Calculated properties

Compound & Symmetry & System & Theory & Result & observed \\
\hline
TmAcW2N6 & C2/c, #15 & - & r2SCAN shifted to the HSE06 gap & refractive index n at 31° from [100] (λ = 589 nm) 2.60; n (E ∥ b, λ = 589 nm) 2.68; 589 nm refractive index for polarization 48° off the c-axis 2.75 & - \\
BaAcAsTe & R3m, #160 & - & r2SCAN+rVV10 & electron density-of-states effective mass 0.94 m0; effective density of states in the conduction band at room temperature 2.3e+19 cm⁻³; E_CB2 − E_CB1 2.50 eV; effective mass of holes 0.68 m0; mdh* 1.1 m0; valence band effective density of states Nv at room temperature 3e+19 cm⁻³ & - \\
trigonal BaSi2 & P-3m1 & -2% uniaxial strain along [1-100] & CHGNet 0.3.0 (machine-learned potential) & average volume per atom 25.8 Å^3/atom & unstrained BaSi2 (P-3m1): volume = 25.20 Å³/atom (diffraction) \\
Cd5ZnSSe5 & P3m1 & -1% biaxial strain in the (0001) plane & GLLB-SC & electron effective mass m* 0.11 m0 & - \\
stephanite (Ag5SbS4) & - & - & r2SCAN-L & a-axis length 7.849 angstrom; lattice parameter b 12.401 angstrom; c lattice constant 8.850 angstrom & a = 7.833, b = 12.458, c = 8.527 Å (single crystal, 293 K, single-crystal X-ray diffraction, on the paper's own axes) \\
Sc6CoP2 & P-62m, #189 & - & r²SCAN & C11 156 GPa; C12 69.3 GPa; C13 59.5 GPa; C33 134 GPa; C44 66.2 GPa & - \\
Y4Ni2Ru & C2/m, #12 & - & r²SCAN & unscreened Drude plasma frequency ħω_p 3.29 eV; smallest eigenvalue of the unscreened plasma frequency tensor 2.67 eV; first (lowest) plasmon energy 13.17 eV; solar absorptance of an opaque sample 44 %; T_vis of a 10 nm film 25 %; spectral width of the hyperbolic regime 0.00 eV & - \\
tetragonal Bi2MgO6(100) deposited on rhombohedral MgCN2(01-12) & - & - & r2SCAN+rVV10 & work of separation (WoS) 1.53 J/m^2; shortest distance across the interface 1.98 angstrom; interfacial dipole energy 1.81 eV & - \\
InSnF3 & Cm, #8 & - & r2SCAN+rVV10 & calculated Eg 1.99 eV & - \\
Ti4Ta2Sn3C3 & C2/c, #15 & - & r²SCAN & PDOS(EF) of titanium 3d orbitals per eV per atom of Ti 0.86; PDOS(EF) of tantalum 5d orbitals per eV per atom of Ta 0.66; PDOS(EF) of tin 5s orbitals per eV per atom of Sn 0.034; PDOS(EF) of tin 5p orbitals per eV per atom of Sn 0.20; PDOS(EF) of carbon 2p orbitals per eV per atom of C 0.063 & - \\
Y2InAs & R-3m, #166 & - & r2SCAN+rVV10 & reflectivity (450 nm) 40 %; reflectivity (550 nm) 42 %; reflectivity (633 nm) 41 %; reflectivity (650 nm) 40 % & - \\
TiRu3Al2 & P4/mmm, #123 & (1 0 1) face, 11.4 Å film & LDA & work function Φ 4.17 eV & - \\
Pd(001) on top of ZnO(11−20) (wurtzite type) & - & - & r2SCAN+rVV10 with HSE06 band edges & Schottky barrier Φn 0.51 eV & Pd on ZnO: Schottky barrier for electrons = 0.68 eV (300 K, n-type) \\
hafnium silicate (HfSiO4) & I41/amd, #141 & O monovacancy adjacent to H at an interstitial site & HSE06 & spin magnetic moment in the +3 charge state 0 Bohr magnetons; spin magnetic moment in the -1 charge state 0 Bohr magnetons; spin magnetic moment in the -2 charge state 1 Bohr magnetons; spin magnetic moment in the -3 charge state 0 Bohr magnetons & - \\
LaPd5Al2 & I4/mmm, #139 & - & HSE06 & calculated Eg 0.00 eV & - \\
Ca2PtCu2 & Immm, #71 & - & r²SCAN & Pt 5d electron count per atom (filled states) 9.4; Pt 5d-band center vs. EF (occupied states) -3.21 eV; Cu 3d electron count per atom (filled states) 9.8; Cu 3d-band center vs. EF (occupied states) -3.08 eV & - \\
Ni2AlO4 & Fd-3m, #227 & (3 1 1) face & r²SCAN & specific surface energy 1.59 J/m^2 & - \\
Mn2FeGe & P4/mmm, #123 & - & r²SCAN & Ge 4p electron count per atom (filled states) 3.4; Ge 4p-band center vs. EF (occupied states) -4.19 eV & - \\
NiGa2 & I4/mmm, #139 & - & r²SCAN & formation enthalpy -0.34 eV/atom & - \\
titanium diarsenide (TiAs2) & Pnma, #62 & - & r²SCAN & ρλ along the worst axis 102 ×10⁻¹⁶ Ω m² & - \\
Sr2PdPt & R3m & - & GGA-PBEsol & minimum optical phonon frequency ω_min at the Γ point (imaginary modes negative) 76.65 cm^-1 & - \\
C16H22Br6F2As2Sn & P-1, #2 & - & HSE06+D3(BJ) & average volume per atom 13.5 Å^3/atom & - \\
ZnCdS (Zn fraction 0.0625)/Hg0.125Zn0.625Mg0.25Se heterostructure (substrate: CdS(001)) & - & - & HSE06 + SOC & CBM of Hg0.125Zn0.625Mg0.25Se relative to Zn0.0625Cd0.9375S 0.355 eV; VBM of Zn0.0625Cd0.9375S relative to Hg0.125Zn0.625Mg0.25Se -0.516 eV; calculated band gap Eg of Zn0.0625Cd0.9375S 2.124 eV; calculated band gap Eg of Hg0.125Zn0.625Mg0.25Se 1.964 eV & - \\
LaSb3S6 & P21/m, #11 & - & r2SCAN+rVV10 & B/G 1.85; longitudinal wave velocity 3.55 km s⁻¹; sound velocity vT (shear mode) 1.99 km s⁻¹; average acoustic velocity 2.21 km s⁻¹; Debye temperature θD 224 K; κL,min 0.48 W/(m K) & - \\